1. Mn3PS8 (R-3m): r²SCAN+rVV10 Mn phonon band center 244 cm-1, P phonon band center 295 cm-1, S phonon band center 266 cm-1
2. Ta2AuAl (P4/mmm): r2SCAN atomic volume 16.8 Å³/atom
3. PdP2 (C2/c), -2.4% uniaxial strain along [001]: MACE-MPA-0 (machine-learned potential) E_strain 8.920 meV/atom, uniaxial normal stress (compression negative) -6.933 GPa
4. SOCl2 (P21/m), at 1 GPa: HSE06+D3(BJ) atomic volume 22.4 Å³/atom
5. Sc4SeS2 (R-3m): r2SCAN reflectivity (450 nm) 29 %, reflectivity (550 nm) 42 %, reflectivity (633 nm) 59 %, reflectivity (650 nm) 60 %
6. Au5Al (C2/m): r2SCAN density ρ 16.4 g/cm³
7. Nb3V8Al (P3m1), W substituting for V (site 2 of 4), 1 in 24: r2SCAN a 5.024 Å, c-axis lattice parameter 8.195 Å, mean distance between the dopant and its 6 nearest neighbours 2.559 Å, per-atom volume change ΔV/V0 0.578 %
8. crystalline Hf3AlC4 on amorphous HfSiO4 with 2 O/nm² between them: r²SCAN with HSE06 band edges (remark: a learned potential made the glass; doubtful) p-type SBH 4.857 eV
9. BiTi8O7(010) deposited on NiAl(110): r²SCAN+rVV10 interface separation energy 1.85 J m-2, minimum distance across the interface d_min 2.50 Å, ΔΦ (film relative to the substrate) -1.78 eV
10. PdCu2Zn4 (I4/mmm): r2SCAN density of states at the Fermi level 0.30 per eV per atom
11. Ca3LaCr2Ti2O12 (P1): r²SCAN+U atomic volume 11.2 Å³/atom
12. Sc2Zr2SbAs (I4mm): r2SCAN ρλ figure of merit along the worst transport axis 32.7 ×10⁻¹⁶ Ω m²
13. Ta3Mo2 (I4/mmm): r2SCAN Vzz at the Mo nucleus 0.41 ×10²¹ V/m², quadrupole asymmetry parameter for molybdenum 0.00, Mo quadrupolar coupling constant CQ (absolute value) 0.218 MHz, position of the highest-frequency peak in the molybdenum NQR spectrum 0.065 MHz
14. Na4Si2S5 (P-1): r2SCAN formation enthalpy -1.20 eV per atom
15. ZrTiSi (P4/nmm): r2SCAN Zr 4d partial density of states at the Fermi level per eV per Zr atom 0.61, Ti 3d partial density of states at the Fermi level per eV per Ti atom 0.60, Si 3p partial density of states at the Fermi level per eV per Si atom 0.11
16. Heusler Co2FeGe (Fm-3m): r2SCAN a 5.700 Å [expt.: a = 5.743 Å (powder X-ray diffraction)]